Simulation summary

Crystal; Symmetry; Case; Method; Remark; Result; experiment
triclinic C13H16N2O6; P-1; -; r²SCAN+rVV10; -; "energy above hull 311 meV/atom; cohesive energy 4.71 eV/atom; density 1.50 g/cm³"; -
orthorhombic CsCeZnS3 (cesium cerium zinc sulfide); Cmcm; Zn 2p core electrons, reference: zinc, in space group 194; r2SCAN meta-GGA; -; "binding energy from the valence band top 1023.22 eV; binding energy shift 1.42 eV; initial state part of the shift 0.23 eV; screening part of the shift 1.19 eV"; -
wurtzite CdTe; P63mc; ε_[0001] = -1%, uniaxial; DFT-LDA; without LO-TO splitting; top optical phonon 156 cm-1; unstrained CdTe (F-43m): highest zone-centre phonon = 141 cm⁻¹ (Raman scattering)
monoclinic C14H16FeN2O6; P21/c; -; r²SCAN+rVV10; -; "nearest neighbours (H–O) 0.98 Å; nearest neighbours (H–C) 1.08 Å; nearest neighbours (C–O) 1.26 Å; nearest neighbours (N–C) 1.34 Å; nearest neighbours (C–C) 1.39 Å; nearest neighbours (Fe–O) 2.09 Å"; -